Laboratory data

[lab-measured] KN3 (F5_2 type, I4/mcm, Z = 4): unit cell volume = 263.1 Å³
[lab-measured] NaZnH5C2P2O6 (P21/c, 68 atoms per cell, 293 K, diffraction): unit cell volume = 736.9 Å³
[lab-measured] Mg3N2 (D5_3 (bixbyite type), Ia-3, 80 atoms per cell, diffraction): unit cell volume = 988 Å³
[lab-measured] CdCl2 (CdCl2 type, R-3m, hexagonal axes, Z = 3): unit cell volume = 223.5 Å³
[lab-measured] Na3HoCl6 (P21/c, Z = 2, 293 K, diffraction): unit cell volume = 507.9 Å³
[lab-measured] MnO (Fm-3m, Z = 4, diffraction): unit cell volume = 87.77 Å³
[lab-measured] Ti3GeC2 (P63/mmc, 12 atoms per cell, powder, energy-dispersive XRD): unit cell volume = 146.6 Å³
[lab-measured] TiNi2In (Fm-3m, Z = 4, X-ray diffraction): unit cell volume = 226.8 Å³